When ordered Sc0.5In0.5N [R-3m, rhombohedral] is calculated with r²SCAN+rVV10, the volume is 12 Å3/atom.
When a sheet of WS2 [P63/mmc] (1 layer) is calculated with r²SCAN, the surface ionization potential is 5.9 eV. In experiments on WS2 (R3m), the surface ionisation energy is 5.74 eV (film, 1 layer).
We ran r²SCAN on Ga2PbPt2 [P63/mmc, hexagonal] and found that its energy above the convex hull of competing phases is 44 meV/atom.
When AlLi5Te4 [P21/m, monoclinic] is calculated with PBE+D3, the volume is 23 Å3/atom.
When chalcopyrite CuInS2 [I-42d, tetragonal] is calculated with PBE, the volume is 22 Å3/atom. Measurements on it find a volume of 21.20 Å³/atom (diffraction).
We ran PBE+D3(BJ) on orthorhombic S2Si (uniaxial strain ε = +1.2% along [100]) and found that its volume is 24 Å3/atom. As measured, unstrained S2Si (Ibam) has a volume of 24.96 Å³/atom (diffraction).
When Ca5La4Pd6 (10-11) [R3, rhombohedral] is calculated with PET-MAD, on a structure that it relaxed and DFT didn't, the adsorption energy of atomic hydrogen with the structure optimized and evaluated by a machine-learning potential is -0.95 eV, the adsorption energy of atomic oxygen with the structure optimized and evaluated by a machine-learning potential is -3.56 eV and the adsorption energy of H relative to that of O from a machine-learned potential (structures relaxed with the same potential) is 2.60 eV.
When AlAs2CuNa2 [Ibam, orthorhombic] is calculated with r²SCAN, the net spin moment is 0.0 μB per atom.
We ran PBEsol on a two-dimensional (2D) nanosheet of HfS2 and found that its electron band mass is 0.39 m₀.
When rocksalt CaTe ((111) biaxial strain, ε = -1%) is calculated with vdW-DF, the strain energy is 1.240 meV/atom and the mean in-plane stress σ∥ (positive = tensile) is -0.635 GPa.
We ran HSE06 on Hg3SiF6 [P2/m] and found that its computed smallest direct band-gap energy Eg,dir is 1.93 eV.
When Hf4LuN5 [R-3m, rhombohedral] is calculated with r²SCAN, the formation enthalpy is -1.9 eV/atom.
We ran PBEsol on calcite-type CCdO3 (remark: without LO-TO splitting) and found that its highest optical phonon frequency at Γ is 1389 cm-1. Measurements on it find a highest zone-centre phonon of 1393 cm⁻¹ (powder, Raman at ambient conditions).
When ordered TlSe0.5S0.5 [Fmmm, orthorhombic] is calculated with HSE06, the computed band-gap energy is 0.7 eV.
When Al2O11Si4 [P1, triclinic] is calculated with r²SCAN, the energy above the convex hull of competing phases is 26 meV/atom.
When HgIn2Se4 [C2/m] is calculated with HSE06+D3, the computed smallest direct band-gap energy Eg,dir is 1.03 eV and the ρ is 6.62 g/cm3. In experiments on HgIn2Se4 (defect chalcopyrite, I-4), the density is 6.3 g/cm³. In experiments on HgIn2Se4 (I-4), the band gap is 1.58 eV (experimental column of Table 2).